The atomic electron affinity of the Ga atom is 29 kJ/mol.

For Ge, the atomic electron affinity is 119 kJ/mol.

The atomic electron affinity of As is 78 kJ/mol.

The atomic electron affinity of Se is 195 kJ/mol.

The element Br has an atomic electron affinity of 325 kJ/mol.

Kr has no positive atomic electron affinity: its atomic anion is unbound.

For Rb, the atomic electron affinity is 47 kJ/mol.

The atomic electron affinity of Sr is 5.0 kJ/mol.

Y's atomic electron affinity is 30 kJ/mol.

The measured atomic electron affinity of Zr is 42 kJ/mol.